Calculated properties

We ran GGA-PBEsol on zircon-type LuVO4 (space group I41/amd) and found that its G_H is 54.87 GPa, its Young's modulus (Voigt–Reuss–Hill average) is 146.4 GPa, its elastic stiffness constant C11 is 268.3 GPa, its elastic stiffness constant C12 is 56.06 GPa, its elastic stiffness constant C13 is 92.76 GPa and its elastic stiffness constant C33 is 317.1 GPa.
When AuAg2Sb (space group P-3m1) is calculated with GGA-PBEsol, the lowest q = 0 optical phonon frequency ν_opt (minus sign if imaginary) is 40.73 cm^-1, the basal-plane ρ_e-ph at 300 K is 12.36 μΩ·cm, the ρ_c (phonon-limited, 300 K) is 16.74 μΩ·cm, the electron-phonon coupling strength λ is 0.704 and the electronic mean free path at T = 300 K is 8.091 nm.
When barium strontium molybdenum oxide (Ba₂SrMoO₆) (space group P2₁/c) is calculated with GGA-PBEsol, the atomic volume is 15.4 Å³ per atom.
We ran GGA-PBE on titanous chloride (TiCl₃) (space group P-1) and found that its maximum local magnetic moment is 0.75 Bohr magnetons, its magnetisation μ_0M is 0.11 T, its unsigned degree of spin polarisation at E_F is 100 % and its ferromagnetic stabilization energy relative to the lowest competing magnetic order is 2 meV per magnetic atom.
We ran r²SCAN on Li2GeO3 (space group C2/m) and found that its shear modulus G is 89.5 GPa and its Young's modulus is 217 GPa.
We ran r²SCAN on La2MgTl (space group Fm-3m) and found that its ΔE_f is -0.34 eV per atom.
We ran r2SCAN+rVV10 on PO₂Br (space group P4₁) and found that its ρ is 3.31 g cm⁻³, its E_compound − E_competing phases is 54 meV per atom and its cohesive energy is 4.25 eV per atom.
When VMoB3 (space group Cmcm) is calculated with r²SCAN, the atomic volume is 8.8 Å³ per atom.
When rubidium silver mercury fluoride (Rb₂AgHgF₆) (space group I4/mmm) is calculated with r²SCAN, the ρ is 5.47 g cm⁻³, the E_compound − E_competing phases is 16 meV per atom and the cohesive energy is 3.12 eV per atom.
When Nb₅B₈Cl₂ (space group P-3m1) is calculated with r2SCAN+rVV10, the atomic volume is 11.2 Å³ per atom.
We ran r²SCAN on rhodium iridium bismuth antimonide (Rh₃IrBiSb₃) (space group Pm) and found that its shear modulus G is 57 GPa and its Young's modulus is 150 GPa.
When NaCaFeH6 (space group F-43m) is calculated with r²SCAN, the ρ is 2.39 g cm⁻³, the E_compound − E_competing phases is 45 meV per atom and the cohesive energy is 2.77 eV per atom.
When zinc-blende gallium monophosphide (biaxially strained by +2.4% in the (001) plane) is calculated with GW (G₀W₀@PBE), the calculated energy band gap is 1.65 eV. In experiments on GaP (F-43m), the band gap is 2.24 eV (p-type).
When Ba₂SiTe₄ (space group P2₁/m) is calculated with r2SCAN+rVV10, the atomic volume is 37.1 Å³ per atom.
We ran r²SCAN on CsCl-type LiHg (space group Pm-3m) and found that its net magnetization is 0.00 μ_B/atom.
We ran PBE+D3 on GeSiC2 (space group P-6m2) (-3% uniaxial strain along [1-100]) (remark: doubtful) and found that its directional harmonic mean hole mass ⟨1/m_h*⟩⁻¹ is 1.518 m_e.
When TiSiC₂ (space group R3m) is calculated with r²SCAN (remark: doubtful: it includes the strain energy of another functional's geometry), the ΔE_f is -0.21 eV per atom.
We ran r²SCAN on CuInSiO₄ (space group I-4) and found that its highest Γ-point phonon frequency without LO–TO splitting is 905 cm^-1.
We ran r²SCAN on zirconium vanadium phosphide (ZrVP) (space group Pnma) and found that its solar absorptance of a flat surface is 43 %, its plasmonic FOM (−Re ε/Im ε) at 633 nm is 0.00, its reflectance R at λ = 633 nm is 54 %, its polarised reflectance contrast ΔR at 633 nm is 3 points and its second-largest principal plasma energy ħω_p as a fraction of the largest is 0.98.
We ran GGA-PBEsol on ordered CsCl₀.₂Br₀.₈ (space group I4/m) and found that its ΔE_f is -1.93 eV per atom.
We ran r²SCAN on nitratine (nitrate of soda) (remark: doubtful) and found that its directional harmonic mean hole mass ⟨1/m_h*⟩⁻¹ is 6.798 m_e.
We ran GGA-PBE on CuPt-ordered In₀.₅Al₀.₅P (space group R3m) (+0.75% strain applied along the [11-20] axis) and found that its atomic volume is 23.6 Å³ per atom.
We ran GW (G₀W₀@PBE) on half-Heusler titanium nickel stannide (at p = 5 GPa) and found that its calculated lowest direct band-gap energy E_dir is 1.681 eV.
We ran r2SCAN+rVV10 on a gold-for-nickel substitution in cobalt nickel silicide (CoNiSi₄) (space group P4/mmm) (1 in every 4 substituted) and found that its density of electronic states g(E) within roughly 0.4 eV on either side of the Fermi level is 0.159 states/eV per atom.
When the Ba-Ca-Mg-Bi compound BaCaMg₄Bi₄ (space group P2/m) is calculated with r²SCAN, the high-frequency dielectric constant is 10.73.
We ran GGA-PBEsol on Na2LiY3S6 (space group C2/m) (remark: doubtful) and found that its electron band mass is 0.50 m_e.
When Mg₃Ti₅C₂O₄ (space group P3m1) is calculated with r²SCAN, the ρ is 4.35 g cm⁻³, the cohesive energy is 5.92 eV per atom and the DOS at the Fermi level is 0.208 per eV per atom.
We ran the Bethe-Salpeter equation (on r2SCAN's bands, from G0W0's gap) on sodium titanium oxide (Na₂TiO₃) (space group C2/c) (gap: G0W0) and found that its calculated lowest dipole-allowed excitonic transition energy (using the G_0W_0 gap) is 4.46 eV.
We ran r²SCAN on LuZrNi2H6 (space group Amm2) and found that its B_0 is 138 GPa.
We ran GGA-PBE on Ca₄S₃O (space group Pm-3m) and found that its atomic volume is 21.3 Å³ per atom.
We ran r²SCAN on copper scandium sulfide (CuScS₂) (space group Pnma) and found that its calculated energy band gap is 1.40 eV. Experimentally, CuScS2 (P3m1) has a band gap of 1.8 eV (optical absorption).
When ZrMo₂ Laves phase is calculated with GGA-PBE, the density of electronic states g(E) within roughly 0.2 eV on either side of the Fermi level is 0.561 states/eV per atom.